Simulation summary

Crystal; Space group; Case; Theory; Remark; Cell volume per atom [Å^3/atom]; lab value
monoclinic CsSbS2; P21/c, monoclinic; -; AM05; -; 33.2; volume 32.64 Å³/atom (diffraction)
hexagonal NaMgCd6; P-6m2, hexagonal; -; DFT-r2SCAN; -; 21.5; -
monoclinic Na2MgZrSeS3; C2/m, monoclinic; ordered C2/m structure with 44% unlike-atom pairs; DFT-r2SCAN; -; 20.8; -
monoclinic LaAlSeS; Pm, monoclinic; -; MACE-MPA-0 (machine-learned potential); -; 24.2; -
monoclinic NaTl2In3Br6; C2/m, monoclinic; -; r2SCAN+rVV10; -; 33.4; -
monoclinic La8Al2Sb2SeS3; C2/m, monoclinic; -; DFT-HSE06; -; 29.8; -
triclinic Li2Cu5Si4O14; P-1, triclinic; -; DFT-HSE06; -; 11.1; volume 10.82 Å³/atom (diffraction)
orthorhombic KTlBiF6; Cmmm, orthorhombic; -; DFT-r2SCAN; -; 16.4; -
tetragonal scheelite bismuth vanadate; -; under uniaxial strain of -1% in the [001] direction; PET-OMAD-S (machine-learned potential); -; 12.5; unstrained BiVO4 (Pbcn): volume 13.51 Å³/atom (diffraction)
rhombohedral silicon arsenide (SiAs); R-3m, rhombohedral; -; r2SCAN+rVV10; -; 22.8; -
tetragonal Ge5Te4Se; I4/mmm, tetragonal; -; r2SCAN+rVV10; -; 25.4; -
tetragonal Pr2WC2; P42/mnm, tetragonal; -; DFT-r2SCAN; -; 17.9; -
trigonal Li2Ti2Tc2O9; P-3c1, trigonal; -; DFT-r2SCAN; -; 10.2; -
C2H6Se6; P21/c; -; rVV10; -; 18.4; -
triclinic SAt; P-1, triclinic; -; DFT (LDA); doubtful: it relaxed to a cell whose proportions differ from the given one's by over 8%; 35.6; -
orthorhombic MoWGe4; Cmme, orthorhombic; periodic 2/2 multilayer; PET-OMat-S (machine-learned potential); -; 15.4; -
monoclinic HfSnO4; C2/c, monoclinic; -; MACE-MPA-0 (machine-learned potential); -; 11.6; -
Ba3Al2ZrO8; P-3m1; -; DFT-r2SCAN; -; 15.2; -
trigonal Ce2NpO6; P-3m1, trigonal; -; DFT-r2SCAN; -; 13.3; -
monoclinic Pb4Be2S3Se3; C2/m, monoclinic; -; DFT-r2SCAN; -; 27.4; -
rhombohedral CoSc2TiO6; R3, rhombohedral; -; r2SCAN+U; -; 11.0; -
orthorhombic Ba2TiSnO6; Amm2, orthorhombic; -; rigid-ion Morse (force field); doubtful; 13.4; -
Cu2Cd0.9Zn0.1GeTe4; I-42m, tetragonal; random alloy; r2SCAN+rVV10; -; 28.0; -
WMo2Se4Te2; P3m1; +3.6% uniaxial strain along [11-20]; HSE06+D3; -; 22.8; -
monoclinic YSc3Al4Sn4; Cm, monoclinic; -; SevenNet-0 (machine-learned potential); -; 22.1; -
tetragonal Sc4Rh3Ag; P4/mmm, tetragonal; -; DFT-r2SCAN; -; 17.4; -
rhombohedral ZrSi3CGe3; R3m, rhombohedral; -; DFT-r2SCAN; -; 19.9; -
cubic KOs2O6; Fd-3m, cubic; -; vdW-DF2; -; 15.3; volume 14.25 Å³/atom (diffraction)
monoclinic tricalcium phosphate (Ca3(PO4)2); P21/c, monoclinic; -; DFT-r2SCAN; -; 15.7; Ca3(PO4)2 (R-3m): volume 11.42 Å³/atom (diffraction)
VO2; P21/c; -; DFT-r2SCAN; -; 11.0; volume 9.84 Å³/atom (diffraction)
Fe4Co; C2/m; -; DFT-PBEsol; -; 11.0; -
L12 CrPd3; Pm-3m; -; DFT-r2SCAN; -; 14.7; -